DFT results

At the r²SCANh level, CuBi2CsS4 (Cmc2_1, No. 36) shows an average volume per atom of 27.1 Å^3/atom. In the lab, it shows a volume of 26.35 Å³/atom (diffraction).